{"compound": "Lu3PSe2", "space_group": "P-3m1", "method": "HSE06", "calculated band gap [eV]": 0.0}
{"compound": "Ca2Hf3O8", "space_group": "C2/m, monoclinic", "system": "sheared by +2.25% between the [100] and [010] axes", "method": "TPSSh", "calculated band gap [eV]": 5.2}
{"compound": "Mn8Ge", "space_group": "I4/mmm", "system": "+1.6% biaxial strain in the (001) plane, other dimensions held", "method": "HSE06", "calculated band gap [eV]": 0.0}
{"compound": "ZrIrPdAl", "space_group": "F-43m", "system": "(110) surface, 9.0 Å film", "method": "r²SCAN", "calculated band gap [eV]": 0.0}
{"compound": "Cs2Ag2Si3C", "space_group": "Pmm2", "method": "r²SCAN+D3(BJ)", "calculated band gap [eV]": 1.1}
{"compound": "salesite (basic copper iodate)", "method": "r²SCAN+rVV10", "calculated band gap [eV]": 1.8}
{"compound": "Ti6AlSb", "space_group": "Amm2, orthorhombic", "method": "r²SCAN", "calculated band gap [eV]": 0.0}
{"compound": "Na2CaSnCl6", "space_group": "R3, rhombohedral", "method": "HSE06", "calculated band gap [eV]": 4.7}
{"compound": "viitaniemiite (NaCaAl(PO4)(OH)F2)", "method": "HSE06", "calculated band gap [eV]": 7.5}
{"compound": "Sr4BiSe2I", "space_group": "P2/m, monoclinic", "method": "r²SCAN+rVV10", "calculated band gap [eV]": 0.3}
{"compound": "Cu3SbTe4", "space_group": "C2/m", "method": "HSE06", "calculated band gap [eV]": 0.0}
{"compound": "ScPtAl2", "space_group": "Cmcm, orthorhombic", "method": "r²SCAN", "calculated band gap [eV]": 0.0}
{"compound": "AgPb16Zr12Ti3O48", "space_group": "P1", "method": "r²SCAN", "calculated band gap [eV]": 0.6}
{"compound": "Rb3PtO4", "space_group": "I4/mmm", "method": "r²SCAN", "calculated band gap [eV]": 0.9}
{"compound": "HfV2Ga4", "space_group": "I4/mmm, tetragonal", "system": "(101) surface plane, t_film = 4.0 Å", "method": "PBEsol", "calculated band gap [eV]": 0.0, "experimental value": "bulk HfV2Ga4 (I4/mmm): band gap 0 eV (a metal, no gap)"}
{"compound": "BaSrYVO6", "space_group": "I-4, tetragonal", "system": "at the lattice parameters of BaSrYTaO6", "method": "DD-PBE0", "calculated band gap [eV]": 2.8}